Calculated properties

hydrogen trititanate (C2/m) was studied in r2SCANh, where its calculated least direct gap equals 4.57 eV. Experiment gives Ti3O5(OH)2 (layered trititanate, C2/m) a band gap of 3.65 eV (nanostructure, UV-vis diffuse reflectance). Within r2SCAN with spin–orbit coupling, Ge2As2Se5 (P-3m1) (remark: The undoped crystal's own electrons and holes change the coefficient by 10 μV/K or more up to 10¹⁹ per cm³ at 600 K and up to 10¹⁹ at 900 K, and the second set's often at heavier doping and lower temperature too. Those values hang on the gap, and on giving electrons and holes the same relaxation time. r2SCAN usually makes a gap too narrow. HSE06 gives these bands a gap of 0.70 eV) is found to have a undoped Seebeck coefficient with scattering by density of states (300 K) of -357 μV/K, a undoped Seebeck coefficient with scattering by density of states (600 K) of -204 μV/K and a undoped Seebeck coefficient with scattering by density of states (900 K) of -159 μV/K.